Calculated properties

the Hf-Pd-Cu compound HfPdCu2 (Pmmn) was studied in r²SCAN, where its per-atom electron population of the occupied Hf(5d) states equals 3.1, its mean energy of the filled hafnium 5d states measured from the Fermi level equals -2.98 eV, its per-atom electron population of the occupied Pd(4d) states equals 9.2, its mean energy of the filled palladium 4d states measured from the Fermi level equals -3.93 eV, its per-atom electron population of the occupied Cu(3d) states equals 9.7 and its mean energy of the filled copper 3d states measured from the Fermi level equals -3.25 eV.
tantalum molybdenum carbide (TaMoC) (P3m1) was studied in r²SCAN, where its volume-normalised absorption cross-section of a small spherical particle in water over 400–700 nm equals 11 μm²/μm³ and its volume-normalised absorption cross-section of a small spherical particle in water over 700–1350 nm equals 3.8 μm²/μm³.
Within r²SCAN, calcium zirconium oxide (CaZrO3) (Cmcm) (600 K) is found to have a phonon thermal conductivity along the a axis of 5.7 W m-1 K-1, a LTC along the b-axis of 2.0 W m-1 K-1 and a κ_lat (c axis) of 3.1 W m-1 K-1.
Within HSE12s, a sheet of Sn3CuO4 (Amm2) (1 layer) is found to have a calculated band gap of 0.0 eV.
Within r²SCAN, the Ni-Au-Sn compound NiAuSn4 (P4/mmm) is found to have a minimum nickel–tin bond distance d_min of 2.74 angstrom and a minimum gold–tin bond distance d_min of 2.88 angstrom.
the Mg-Au-Al compound Mg2Au8Al (Immm) was studied in r²SCAN, where its imaginary part of the interband dielectric function at 3 eV equals 7.0 and its imaginary part of the interband dielectric function at 5 eV equals 4.2.
Within r²SCAN, Sr5P2O2 (I4/mmm) is found to have a crystal density of 3.87 g/cm³, a formation energy ΔEcp relative to the most competing phases of 105 meV per atom and a cohesive energy of 4.32 eV/atom.
the Sc-Rh-Ga compound ScRhGa (Pnma) was studied in r²SCAN, where its mean Bader charge on scandium atoms equals 1.60 e, its mean Bader charge on rhodium atoms equals -1.42 e and its mean Bader charge on gallium atoms equals -0.18 e.
the La-Pd-Bi compound La5Pd2Bi (I4/mcm) was studied in r²SCAN, where its shear modulus equals 11.0 GPa, its elastic modulus equals 30.8 GPa, its Poisson coefficient equals 0.40, its crystal density equals 7.60 g/cm³, its bulk modulus (K) equals 50.0 GPa and its universal anisotropy equals 0.48.
yttrium indium nitride (Y3InN2) (P6_3/mmc) was studied in r²SCAN, where its density of states at the Fermi energy equals 0.32 per eV per atom.
Bi3Te (Pmm2) was studied in r2SCAN+rVV10, where its density of states at the Fermi energy equals 0.73 per eV per atom.
Within r2SCAN+rVV10, radium magnesium arsenide (RaMg2As2) (P-3m1) is found to have a V/N of 28 Å^3/atom.
the Sc-Mo compound ScMo5 (Cmmm) was studied in r²SCAN, where its reflectance (λ = 450 nm) equals 60 %, its reflectance (λ = 550 nm) equals 61 %, its reflectance (λ = 633 nm) equals 63 % and its reflectance (λ = 650 nm) equals 64 %.
Li4MnRhO6 (C2) was studied in r2SCAN+U, where its largest local spin moment inside an integration sphere equals 2.64 Bohr magnetons.
cubic AlP(100) deposited on orthorhombic SrCaGe(001) was studied in r2SCAN+rVV10 with HSE06 band edges, where its valence band offset Ev(AlP) − Ev(SrCaGe) equals -0.749 eV and its conduction band offset Ec(AlP) − Ec(SrCaGe) equals 0.660 eV.
Within HSE, orthorhombic ZnSb (Pbca) is found to have a V/N of 25 Å^3/atom. Experimentally, it has a volume of 24.41 Å³/atom (diffraction).
Bromine substituting for selenium (Br_Se) in 3R-MoSe2 (R3m) (3a site, fractional coordinates 0, 0, 0.42, growth limit where the defect forms most readily) was studied in r2SCAN+rVV10 with HSE06 band edges, where its defect formation energy at the valence band maximum (q = +1) equals 0.41 eV and its defect formation energy at the valence band maximum (q = 0) equals 1.60 eV.
P on Si's site next to P on Si's site in beta-Si3N4 (P63/m) was studied in HSE (remark: P_Si–P_Si(-6) may not be converged; some electrons of P_Si–P_Si(-6) may be the host's own; shallow levels aren't counted), where its lowest stable charge state equals -6 e.
TiZrHfTeSe5 (P1) was studied in r2SCAN+D3(BJ), where its lowest optical phonon frequency at Γ (imaginary shown as negative) equals 61.07 cm⁻¹.
Within r²SCAN, the Ta-Mo-Tc compound Ta2MoTc (Fm-3m) is found to have a B0 of 257 GPa.
Within MACE-MPA-0 (machine-learned potential), titanium tantalum niobium carbide (TiTa3Nb2C6) (P3m1) is found to have a lowest optical phonon frequency at Γ (imaginary shown as negative) of 78.87 cm⁻¹.
lead cadmium tin telluride (Pb2CdSnTe4) (P4mm) (-2.4% equibiaxial strain in (110)) was studied in PET-OMAD-S (machine-learned potential), where its V/N equals 30 Å^3/atom.
yttrium copper silicide (YCuSi) (P6_3/mmc) was studied in r²SCAN, where its electron-phonon interaction constant λel-ph equals 0.32, its partial λ of the lowest three phonon branches relative to λ_tot equals 26 %, its superconducting Tc equals 0.00 K, its Tc (anisotropic) equals 0.00 K, its electronic heat capacity coefficient renormalised by electron-phonon coupling equals 4.3 mJ/(K² mol of formula units) and its Fermi-level density of states g(EF) summed over spin equals 0.46 per eV per atom.
ordered Mg0.5Cd0.5S0.5Te0.25Se0.25 (P4/mmm) was studied in r2SCAN+D3(BJ), where its formation enthalpy equals -1.0 eV/atom.
Y3Rh7Zn2 (R-3m) was studied in r²SCAN, where its minimum rhodium–zinc bond distance d_min equals 2.55 angstrom, its distance between nearest rhodium atoms equals 2.60 angstrom, its minimum yttrium–rhodium bond distance d_min equals 3.03 angstrom and its minimum yttrium–zinc bond distance d_min equals 3.09 angstrom.
the Rh-Pd-Zn compound Rh2PdZn3 (P4/mmm) was studied in PET-OMAD-S (machine-learned potential) (remark: without LO-TO splitting), where its highest Γ-point phonon frequency equals 226 cm⁻¹.
Within r2SCAN+U, potassium uranium zirconium oxide (K3U2ZrO9) (P3m1) is found to have a convex hull distance ΔE_hull of 5 meV per atom and a crystal density of 6.05 g/cm³.
Within r2SCAN+U shifted to the HSE06 gap, lutetium manganese oxide (LuMn2O5) (Pbam) is found to have a zero-frequency electronic refractive index of 2.28, an ion-clamped dielectric constant of 5.21, a 589 nm refractive index of 2.38, a long-wavelength birefringence of 0.176, a double refraction for 589 nm light of 0.192 and an Abbe number (νd) of 17.
Within HSE, C2H4CuN8O2 (P-1) is found to have a calculated band gap of 4.2 eV.
Within r²SCAN, Sc3V2Si3 (P63/mcm) is found to have a Vzz(Sc) of -1.52 ×10²¹ V/m², a ηQ(Sc) of 0.13, a magnitude of CQ(Sc) of 8.08 MHz, a position of the highest-frequency peak in the scandium NQR spectrum of 1.73 MHz, a Vzz(V) of -2.97 ×10²¹ V/m² and a ηQ(V) of 0.08.
Within DD-RSH-CAM, an interstitial hydrogen atom (H_i) in spinel In2MgS4 is found to have a (+/-) CTL above the VBM of 2.64 eV and a (+/-) CTL below the CBM of 0.68 eV.
B19 PtV was studied in r²SCAN, where its Vzz(V) equals 1.71 ×10²¹ V/m², its ηQ(V) equals 0.95, its magnitude of CQ(V) equals 2.14 MHz and its position of the highest-frequency peak in the vanadium NQR spectrum equals 0.415 MHz.